DFT results

VRb₂O₃ [Cmce] / r2SCAN+U / magnetic moment 0.0 μB/atom
Bi₁₆Te₃ [R3̄m] / r2SCAN+rVV10 / states at the Fermi level 0.063 per eV per atom
wurtzite InSb [P6₃mc], +5.4% [11̄00]/[0001] shear strain / GGA-PBEsol (remark: without LO-TO splitting) / highest zone-center phonon 175 cm-1 [experiment: unstrained InSb (zincblende, F-43m): highest zone-centre phonon = 179.6 cm⁻¹ (300 K, polarized micro-Raman)]
GeAs4Se7 [P-3m1], Se vacancy, site 2d at 1/3 2/3 0.65, in the growth that favours it most / r2SCAN+rVV10 with HSE06 band edges (remark: further charges may be stable) / formation energy with Fermi level in mid gap 0.30 eV
(021)-oriented SnInZr surface [Cmcm] / r²SCAN / work function 4.0 eV
InGa₂P₂As [Pmm2] / r²SCAN / density 4.744 g/cm³ / mean distance to the nearest neighbour 2.424 Å / lattice constant a 3.996 Å / lattice constant b 4.004 Å / lattice constant c 17.12 Å / mean distance from the In site to its 4 nearest neighbours 2.547 Å
GaPdAg₃O₄ [P1̄] / PET-MAD, harmonic, on a structure that the potential relaxed and DFT didn't / lowest optical phonon at Γ (negative if imaginary) by a learned potential 29 cm⁻¹ / highest phonon at Γ without the LO shift by a learned potential 643 cm⁻¹ / lowest phonon among the waves that double the cell (negative if imaginary) by a learned potential 23 cm⁻¹ / most imaginary phonon (negative, or 0 if there is none) by a learned potential 0 cm⁻¹ / top of the phonon spectrum by a learned potential 655 cm⁻¹ / mean phonon frequency by a learned potential 288 cm⁻¹
Ga₂Ce [P6/mmm] / r²SCAN / density 6.83 g/cm³ / energy above competing phases 11 meV/atom / cohesive energy 3.94 eV/atom